First-principles data

When orthorhombic NaLaSiO4 [Pnma, no. 62] is calculated with PBEsol ΔSCF, scaled to measurement, the estimated energy of Ce³⁺'s lowest 4f-5d absorption is 3.49 eV.

We ran r²SCAN on tetragonal Nb8Au [I4/mmm, no. 139] and found that its elastic constant (C11) is 250 GPa, its elastic constant (C12) is 163 GPa, its elastic constant (C13) is 140 GPa, its elastic constant (C33) is 261 GPa, its elastic constant (C44) is 47.0 GPa and its elastic constant (C66) is 46.8 GPa.

We ran r²SCAN on orthorhombic Nb3FeCu [Fmmm, no. 69] ((001)-plane biaxial strain: -1.5%) and found that its volume is 15.7 Å³/atom.

When orthorhombic Sc4Ni3Ir [Pmmm, no. 47] is calculated with r²SCAN, the interband ε2 (3 eV) is 10 and the interband ε2 (5 eV) is 11.

When tetragonal Hf4CoAg [P4/mmm, no. 123] is calculated with r²SCAN, the sizes of spin moments (with spin-orbit coupling, Co) is 1.40 μB.

We ran r²SCAN on double perovskite Ca2LaNbO6 and found that its mean Bader basin volume (Ca) is 12.1 Å³, its mean Bader basin volume (La) is 18.4 Å³, its mean Bader basin volume (Nb) is 8.9 Å³ and its mean Bader basin volume (O) is 14.7 Å³.

When orthorhombic Zr4PtC2 [Cmcm, no. 63] is calculated with r²SCAN, the bulk modulus is 180 GPa.

When the F 1s XPS peak of monoclinic KHoBeF6 [P21/m, no. 11] (reference: LiF, in space group 225) is calculated with r²SCAN, the binding energy shift is 0.00 eV, the initial state part of the shift is 0.28 eV and the screening part of the shift is -0.29 eV.

We ran r²SCAN+U+rVV10 and HSE06 on monoclinic V2OF7 [Cm, no. 8] and found that its strongest infrared line is 767 cm-1, its strongest infrared line's intensity is 672 km/mol, its total infrared intensity is 3181 km/mol and its highest polar longitudinal frequency is 1118 cm-1.

We ran PBEsol on monoclinic Cu2Ga2STe3 [C2, no. 5] ((001)-plane biaxial strain: -1%) (remark: without LO-TO splitting) and found that its highest zone-center phonon is 310 cm-1.

When amorphous 42Ga2O3-26.1In2O3-31.9WO3 (mol%) is calculated with r²SCAN+rVV10 (remark: a learned potential made the glass), the density is 6.070 g/cm³, the Young's modulus is 85.0 GPa, the mean coordination of the cations is 4.96, the mean bond length is 1.965 Å and the formation energy is -2.00 eV/atom.

We ran r²SCAN on HfNiSi3 [Cmmm] and found that its shear modulus is 96.7 GPa, its Young's modulus is 242 GPa, its Poisson ratio is 0.25, its density is 7.27 g/cm³, its hydrostatic bulk modulus is 157 GPa and its universal anisotropy index is 0.17.

We ran r²SCAN on tetragonal ScFeCoSi2 [I-4m2, no. 119] (remark: metallic, and in good metals electrons carry most of the heat) and found that its bulk over shear modulus is 1.72, its longitudinal sound speed is 7.54 km/s, its transverse sound speed is 4.31 km/s, its mean sound speed is 4.79 km/s, its Debye temperature is 598 K and its minimum lattice thermal conductivity is 1.6 W/(m K).

When monoclinic SeS2 [C2, no. 5] (uniaxial strain ∥ [010]: +0.5%) is calculated with rev-vdW-DF2 (remark: doubtful: it relaxed to a cell whose proportions differ from the given one's by over 8%), the energy relative to the unstrained cell is 0.014 meV/atom and the uniaxial stress, positive in tension is 0.062 GPa.

We ran r²SCAN+rVV10 on Zn3SbBr3 [Pm] and found that its distance to the next valence band is 1.02 eV.

When p-type transport in tetragonal MgHgTe2 [I-42d, no. 122] is calculated with HSE06+SOC, the Seebeck coefficient at 300 K (doping 1e+18 per cm³) is 489 μV/K, the Seebeck coefficient at 300 K (doping 1e+19 per cm³) is 294 μV/K, the Seebeck coefficient at 300 K (doping 1e+20 per cm³) is 122 μV/K and the Seebeck coefficient at 300 K (doping 1e+21 per cm³) is 34 μV/K.

When rhombohedral Co4Ni [R-3m, no. 166] is calculated with r²SCAN, the formation energy is 0.00 eV/atom.

When K2CePaS4 [P2/m] is calculated with r²SCAN+rVV10, the states at Fermi level with spin-orbit coupling is 0.50 per eV per atom.

When orthorhombic Sr2Zn5In [Cmcm, no. 63] is calculated with r²SCAN, the width of hyperbolic range is 0.00 eV and the mean interband ε2 from 800 to 2500 nm is 47.

When orthorhombic LaGaOSe2 [Pca21, no. 29] is calculated with r²SCAN, the powder d is 7.21 pm/V, the largest d with pump and harmonic polarised alike is 16.9 pm/V and the Miller ratio is 0.048 pm/V.

We ran r²SCAN on orthorhombic NiPd6Ga2 [Fmmm, no. 69] and found that its states at the Fermi level per eV per atom of its element (Ni 3d) is 1.06, its states at the Fermi level per eV per atom of its element (Pd 4d) is 0.24, its states at the Fermi level per eV per atom of its element (Ga 4s) is 0.086 and its states at the Fermi level per eV per atom of its element (Ga 4p) is 0.20.

When triclinic Li2ZnW2O8 [P-1, no. 2] (absolute temperature 600 K) is calculated with r²SCAN, the frequency below which heat is carried in 100 nm grains (50%) is 70 cm-1 and the frequency below which heat is carried in 100 nm grains (90%) is 604 cm-1.

We ran r²SCAN on orthorhombic Na2ZnSiO4 [Pna21, no. 33] (remark: signs depend on the cell's orientation) and found that its electrons' part of the Pockels coefficient (r42) is 0.17 pm/V, its electrons' part of the Pockels coefficient (r23) is 0.17 pm/V, its electrons' part of the Pockels coefficient (r51) is -0.18 pm/V, its electrons' part of the Pockels coefficient (r13) is -0.18 pm/V and its electrons' part of the Pockels coefficient (r33) is -0.03 pm/V.

We ran r²SCAN on Bi2ZrO5 [Pnma] and found that its hole mass (along b) is 0.44 m_e, its hole mass (along a) is 0.70 m_e and its hole mass (along c) is 1.4 m_e.

When Ti6ZnSb [P-6m2] is calculated with r²SCAN, the mean Bader basin volume (Ti) is 14.4 Å³, the mean Bader basin volume (Zn) is 20.4 Å³ and the mean Bader basin volume (Sb) is 28.4 Å³.

We ran r²SCAN+rVV10 on C16H11ClOSe [P-1] and found that its electron density of states mass is 8.1 m_e, its effective density of conduction states at 300 K is 5.8e+20 per cm³, its distance to the next conduction band is 0.23 eV, its hole mass is 16 m_e, its hole density of states mass is 12 m_e and its effective density of valence states at 300 K is 1.1e+21 per cm³.

When Mg3NSb [Pm-3m] (at 5 GPa) is calculated with DD-r²SCANH, the calculated smallest direct gap is 1.657 eV. In the lab, Mg3NSb (Pm-3m) shows a smallest direct gap of 1.3 eV (film, 295 K, optical absorption onset).

When Na5LuW4O16 [I41/a] is calculated with r²SCAN, the field gradient Vzz (Lu) is -5.15 ×10²¹ V/m², the field gradient's asymmetry (Lu) is 0.00, the quadrupole coupling size (Lu) is 435 MHz, the highest NQR line (Lu) is 93.2 MHz, the field gradient Vzz (W) is -18.7 ×10²¹ V/m² and the field gradient's asymmetry (W) is 0.21.

When SrPt2Zn2 [P4/nmm] is calculated with r²SCAN, the permittivity at 633 nm (ε1) is -8.0 and the permittivity at 633 nm (ε2) is 19.

We ran PBEsol+DMFT on tetragonal Ca3Fe2O5Br2 [I4/mmm, no. 139] ((001)-plane biaxial strain: -1.5%) and found that its largest lasting moment of a d shell in the paramagnet is 4.577 μB and its largest instantaneous moment of a d shell is 4.615 μB.

We ran r²SCAN on rhombohedral Mg2TiSnO6 [R3, no. 146] and found that its volume is 10.6 Å³/atom.

When monoclinic PtGa5 [P21/m, no. 11] is calculated with r²SCAN, the nearest neighbours (Ga–Ga) is 2.48 Å and the nearest neighbours (Pt–Ga) is 2.55 Å.